Simulation summary

Task: estimate the rMS-RPBEl result for HfVPt2S8 in #10 (remark: doubtful: it includes the strain energy of another functional's geometry).
Answer: heat of formation -0.59 eV/atom

Q: What does DFT (r2SCAN) give for the (021) face of Cs5Rb4AuO in #63 (remark: perhaps lowered by a distortion)?
A: The surface energy per unit area is 0.07 J/m^2.

Q: What does DFT (r2SCAN) give for Cs2PtTeO6 in #164?
A: The lattice vibrational free energy at 50 K is 59 meV atom⁻¹, the lattice vibrational free energy at 100 K is 55 meV atom⁻¹, the lattice vibrational free energy at 200 K is 38 meV atom⁻¹, the lattice vibrational free energy at 298 K is 14 meV atom⁻¹, the lattice vibrational free energy at 600 K is -97 meV atom⁻¹ and the lattice vibrational free energy at 1000 K is -299 meV atom⁻¹.

Task: estimate the DFT (PBEsol) result for BaMgNF in #129.
Answer: mean atomic volume 16.6 Å^3/atom

Task: estimate the DFT (r2SCAN) result for the (11-21) face of Ti3Fe3GaGe2 in #189.
Answer: surface energy per unit area 1.89 J/m^2

As measured, EuAuSb (P63/mmc) has a volume of 26.70 Å³/atom (diffraction).
Q: What does r²SCAN+rVV10 give for EuAuSb in #194?
A: The mean atomic volume is 26.2 Å^3/atom.

Q: What does WC give for Mg5CdHg2Se8 in Cm (remark: doubtful: it includes the strain energy of another functional's geometry)?
A: The heat of formation is -0.93 eV/atom.

Q: What does r²SCAN+rVV10 give for KAmSiSe4 in P21 (remark: One compound that might be among its lowest competing phases, Am12Si5Se28 (structure by analogy, space group P1, with 45 atoms in its primitive cell), went uncalculated, so the energy above the hull may be too low)?
A: The E_hull is 0.0 meV atom⁻¹.

Q: What does r²SCAN+U give for TlPb2PuCl8 in #10?
A: The E_hull is 58 meV atom⁻¹ and the density is 4.76 g cm⁻³.

Task: estimate the DFT (r2SCAN) result for Y2Sc2C3 in #12.
Answer: R at λ = 450 nm 35 %, R at λ = 550 nm 36 %, R at λ = 633 nm 39 % and R at λ = 650 nm 39 %

Task: estimate the revTPSS result for a neutral Ge_Si center (site 3 of 4) in Si4GeSn3 in #156 (supercell size: 32 atoms, reference: pure elements) (remark: doubtful: it includes the strain energy of another functional's geometry).
Answer: formation energy -0.13 eV

Task: estimate the r²SCAN+rVV10 result for K2InPuCl8 in P2/m.
Answer: Pu atomic magnetic moment μ(Pu) 4.68 μB

Task: estimate the r²SCAN+rVV10 and r²SCAN result for 1T-ZrS2.
Answer: strongest IR peak position 163 cm⁻¹, maximum IR mode intensity 2357 km/mol, total IR intensity 2459 km/mol and frequency of the highest polar LO mode 350 cm⁻¹

Q: What does r²SCAN+rVV10 shifted to the HSE06 gap give for C16H13BrN2O4S in #2?
A: The RI (long-wavelength limit) is 1.89, the electronic part of the relative permittivity (ε_el) is 3.56, the optical constant n at 589 nm is 2.00, the long-wavelength birefringence is 0.548, the birefringence at a wavelength of 589 nm is 0.718 and the V_d is 7.4.

Task: estimate the DFT (r2SCAN) result for Sr3Ga4O9 in #2 (absolute temperature 300 K).
Answer: cubic force at classical thermal amplitudes (% of harmonic) 17, percent of heat-carrying phonon scattering due to four-phonon processes 16 and coherence contribution to lattice thermal conductivity in percent 21

Q: What does r²SCAN+U+rVV10 give for NaTlFe2Br8 in #12?
A: The bulk modulus B_0 is 12 GPa.

Task: estimate the hybrid DFT (HSE06) result for H2Ca2O3 in #164 (uniaxial strain ε = -1.6% along [11-20]).
Answer: electron effective mass 0.50 m₀

Q: What does hybrid DFT (HSE06) give for the (11-2) face of BaSi(PO4)2 in #12 (O termination above O and 2 O, from the bulk band edges)?
A: The surface ionisation energy is 8.89 eV.

Task: estimate the DFT (r2SCAN) result for CaLa2Sn2 in #127.
Answer: bulk modulus B_0 51 GPa

Q: What does DFT (r2SCAN) give for Zr6PdSn2 in #189?
A: The electric field gradient V_zz at Pd is 18.9 ×10²¹ V/m², the asymmetry parameter of the electric field gradient at Pd is 0.00, the absolute value of the nuclear quadrupole coupling constant of palladium is 302 MHz, the highest Pd NQR frequency is 90.5 MHz, the electric field gradient V_zz at Sn is 13.7 ×10²¹ V/m² and the asymmetry parameter of the electric field gradient at Sn is 0.00.

Task: estimate the r²SCAN+U result for In2CrF4 in I4/mmm.
Answer: Drude plasma energy ħΩ_p 2.17 eV, r.m.s. Fermi speed 4.01 ×10⁵ m/s, ρ_0 × λ 43.2 ×10⁻¹⁶ Ω m², minimum plasma energy ħω_p 1.90 eV, max. plasma freq. 2.29 eV and electrical resistivity times electron mean free path (ρ·λ) for transport along the best axis 38.3 ×10⁻¹⁶ Ω m²

Q: What does DFT (r2SCAN) give for Pd3Se2 in C2/c?
A: The resistivity–mean free path product along the worst axis is 18.4 ×10⁻¹⁶ Ω m².

Q: What does HSE06, as a correction to r²SCAN+rVV10 give for the (102) face of NdZnSbO in #129 (remark: 4f levels left out)?
A: The HSE06 depth of the valence band maximum below the vacuum level is 3.95 eV and the EA (HSE06, most stable surface) is 3.11 eV.

Task: estimate the DFT (r2SCAN) result for MgCo2Al in #123.
Answer: maximum sphere-projected spin moment 1.25 μB

Q: What does DFT-LDA give for W2VO6 in #136 (remark: doubtful: it includes the strain energy of another functional's geometry)?
A: The heat of formation is -2.45 eV/atom.

Q: What does DFT-LDA give for ZrTa2Mo in #123?
A: The mean atomic volume is 17.5 Å^3/atom.

Task: estimate the r²SCAN+rVV10 shifted to the HSE06 gap result for Cu2C4N2H3SCl in #2.
Answer: calculated E_onset − E_g 0.05 eV, photon energy hν at the 10 per micron onset of direct absorption 2.45 eV, 589 nm absorption coefficient due to k-conserving transitions 0.00 per μm and ideal solar conversion efficiency of a 0.5 micron thick PV cell without phonon-assisted absorption 16.8 %

Q: What does DFT (r2SCAN) give for Sc2CoCuGa4 in #38?
A: The electric field gradient V_zz at Co is 3.86 ×10²¹ V/m², the asymmetry parameter of the electric field gradient at Co is 0.28, the absolute value of the nuclear quadrupole coupling constant of cobalt is 39.2 MHz, the highest Co NQR frequency is 8.32 MHz, the electric field gradient V_zz at Cu is 2.95 ×10²¹ V/m² and the asymmetry parameter of the electric field gradient at Cu is 0.37.

Q: What does DFT (r2SCAN) give for Ta2NiIrP2 in #11 (SL with (m, n) = (4, 4))?
A: The DOS within ~0.4 eV of E_F is 0.415 states/eV per atom.

Q: What does r²SCAN+U and HSE06 give for CrWO3 in #14?
A: The electronic part of the relative permittivity (ε_el) is 8.41, the lattice contribution to the permittivity ε_latt is 5.63, the refractive index is 2.90, the optical birefringence is 0.585, the reflectance in the transparent region below the gap is 0.237 and the α_e is 9.53 Å³ per formula unit.

Q: What does DFT (r2SCAN) give for La2Ni4CuB4 in #12?
A: The Drude plasma energy ħΩ_p is 2.30 eV, the r.m.s. Fermi speed is 2.36 ×10⁵ m/s, the ρ_0 × λ is 24.5 ×10⁻¹⁶ Ω m², the minimum plasma energy ħω_p is 1.97 eV, the max. plasma freq. is 2.46 eV and the electrical resistivity times electron mean free path (ρ·λ) for transport along the best axis is 21.3 ×10⁻¹⁶ Ω m².

Task: estimate the DFT (r2SCAN) result for Li3La2NpS6 in #12.
Answer: mean atomic volume 22.8 Å^3/atom